SrMg2TeO6 (space group R-3), at 7.5 GPa / DD-RSH-CAM / calculated smallest direct gap 7.819 eV
PbSe2Sn (space group Amm2, No. 38) / vdW-DF3-opt2 / energy barrier for interlayer sliding 1.73 meV/Å²
Ca2N3V (space group Cmce, No. 64) / r²SCAN shifted to the HSE06 gap / calculated optical absorption onset relative to Eg 0.01 eV / direct absorption onset at α = 10 μm⁻¹ 3.22 eV / direct optical absorption coefficient α at λ = 589 nm 0.00 per μm / theoretical maximum power conversion efficiency of a 0.5 μm thick solar cell from direct absorption 14.0 %
L11 silver antimony ditelluride / SevenNet-l3i5 (machine-learned potential) / VRH shear modulus G 17.87 GPa / E_Hill 47.69 GPa / structural energy difference relative to the Amm2 form -89.68 meV atom⁻¹ / Poisson's ratio (Hill) 0.334 / polycrystalline longitudinal sound velocity 3.202 km s⁻¹ / transverse elastic wave velocity in the polycrystal 1.597 km s⁻¹ [experimental value: AgSbTe2 (alloy, Fm-3m): longitudinal speed of sound = 2.758 km/s (97% dense, ultrasonic pulse-echo), transverse speed of sound = 1.629 km/s (97% dense, ultrasonic pulse-echo)]